Computed values

Q: What does MACE-MPA-0 (machine-learned potential) give for Ti2Mo2CN (#65)?
A: The lowest zone-centre optic mode frequency (negative when imaginary) is -62.04 cm-1.

Q: What does PBE give for LaPdAuIn2 (#129)?
A: The net magnetic moment μ is 0.0 μB per atom.

Q: What does r2SCAN+rVV10 give for SnICl (#74)?
A: The mean atomic volume is 37 Å³/atom.

Experimentally, MnO2 (P42/mnm) has a linear thermal expansion coefficient of 8.53 10⁻⁶/K (powder, 298 to 673 K, high-temperature in situ X-ray diffraction in air) and a linear thermal expansion coefficient of 9.3 10⁻⁶/K (powder, in the basal plane, 298 to 673 K, high-temperature in situ X-ray diffraction in air).
Task: estimate the a learned potential, quasi-harmonic to first order, on a structure that the potential relaxed and DFT didn't result for β-MnO2 (#136).
Answer: direction-averaged linear CTE at 300 K (MLIP) 5.2 ×10⁻⁶ K⁻¹, MLIP-predicted mean CLTE, 300 K to 1000 K 7.0 ×10⁻⁶ K⁻¹, thermodynamic Grüneisen parameter at 300 K computed with a machine-learned interatomic potential 1.15, (∂P/∂T)_V at 300 K from a machine-learned interatomic potential 3.61 MPa/K, axial thermal expansivity along a at T = 300 K using a machine-learned force field 4.8 ×10⁻⁶ K⁻¹ and coefficient of thermal expansion in the b direction at 300 K calculated with a machine learning interatomic potential 4.8 ×10⁻⁶ K⁻¹

Q: What does r2SCAN+rVV10 give for Cs2Bi2ZnS5 (#62)?
A: The lowest optical phonon frequency at Γ is 20 cm-1, the highest zone-centre vibrational frequency including the LO shift is 300 cm-1 and the mean polar phonon frequency is 69 cm-1.

Task: estimate the PBEsol result for HfZrN2 (#187).
Answer: volumetric mass density 10.65 g cm⁻³, nearest-neighbor distance averaged over all atoms 2.260 angstrom, a 3.144 angstrom, lattice parameter c 5.419 angstrom and mean distance between the zirconium site and the 6 closest atoms 2.276 angstrom

Task: estimate the r2SCAN result for Pd2Al (#62).
Answer: solar absorptance of a flat surface 35 %, plasmonic FOM (−Re ε/Im ε) at 633 nm 0.56, R(633 nm) 64 % and visible light transmittance of a film 10 nm thick 30 %

Q: What does HSE06 give for K3AgGe4 (#59)?
A: The computed smallest valence-to-conduction band separation at the same k-point is 1.72 eV.

Q: What does PBEsol give for the neutral V_O defect (site 2 of 2) in ScGaAl2O6 (#146) (40 atoms per supercell)?
A: The average displacement of first-nearest-neighbor atoms away from the defect site is -0.048 angstrom and the maximum host-atom displacement is 0.216 angstrom.

Q: What does r2SCAN+D4 give for Ge2As2Te5 (#164)?
A: The computed isolated monolayer bandgap is 0.45 eV.

Q: What does PBEsol give for epsilon-HfH2?
A: The phonon-limited in-plane resistivity ρ_ab at 300 K is 11.82 uOhm cm, the phonon-limited electrical resistivity ρ_c at 300 K is 11.69 uOhm cm, the EPC constant λ is 0.200 and the electron mean free path at 300 K is 17.06 nm.

Q: What does r2SCAN give for MgTi5N6 (C2/m)?
A: The formation enthalpy is -1.8 eV atom⁻¹.